Benchmark for spinel ZnFe2O4 (Fd-3m)

Direct gap
- calculated, PBE+D3: 0.32 eV
- calculated, r2SCAN: 1.31 eV
- calculated, GW (G₀W₀@r²SCAN): 2.38 eV
- calculated, TASK, on the r²SCAN+U structure: 1.71 eV
- calculated, r²SCAN+D3: 1.30 eV
- calculated, HSE06: 2.93 eV
- calculated, PBE: 0.37 eV
- calculated, RPBE: 0.54 eV
- calculated, LAK, on the r²SCAN+U structure: 1.32 eV
- calculated, HLE17, on the r²SCAN+U structure: 1.28 eV
- calculated, HSE06, on the r²SCAN+U structure: 2.86 eV
- calculated, vdW-DF2: 0.33 eV
- calculated, BEEF-vdW: 0.58 eV
- calculated, PBEsol-1/2, on the r²SCAN+U structure: 0.98 eV
- experiment: 2.3 eV (smallest direct gap, spinel, optical)
- experiment: 2.33 eV (smallest direct gap, spinel, ceramic, optical, partially inverted spinel, diffuse reflectance)

Shear modulus
- calculated, PBE0: 79.2 GPa
- calculated, HSE06: 79.1 GPa
- calculated, r2SCAN: 71 GPa
- calculated, r²SCAN+D3: 70.5 GPa
- calculated, r²SCAN+U: 75 GPa
- calculated, PBE+D3: 57 GPa
- calculated, revPBE: 57.5 GPa
- calculated, RPBE: 57.3 GPa
- calculated, r²SCAN0: 84.4 GPa
- calculated, r²SCAN+rVV10: 69.8 GPa
- calculated, revPBE+D3: 56.8 GPa
- calculated, BEEF-vdW: 60.1 GPa
- calculated, BLYP: 58 GPa
- calculated, PBE: 57.5 GPa
- experiment: 62.5 GPa (single crystal, Hill average of ultrasonic elastic constants of Watanabe et al.)

Formation energy
- calculated, LAK: -1.805 eV/atom
- calculated, r2SCAN: -1.643 eV/atom
- calculated, HSE06: -1.7 eV/atom
- calculated, PET-OMATPES (a learned potential that was trained on r²SCAN), at its own relaxed structure and not DFT's: -1.619 eV/atom
- calculated, HSEsol: -1.738 eV/atom
- calculated, r²SCAN+D4: -1.69 eV/atom
- calculated, RPBE: -1.153 eV/atom
- calculated, PBEsol: -1.338 eV/atom
- calculated, PBE: -1.254 eV/atom
- calculated, PBE+D3: -1.267 eV/atom
- calculated, r²SCAN0: -1.981 eV/atom
- calculated, r²SCAN+D3: -1.653 eV/atom
- calculated, r²SCAN+rVV10: -1.692 eV/atom
- calculated, revPBE: -1.15 eV/atom
- experiment: -1171 kJ/mol, or -1.734 eV/atom (formation enthalpy, cubic)
- experiment: -1179.1 kJ/mol, or -1.7458 eV/atom (formation enthalpy, cubic, 298 K)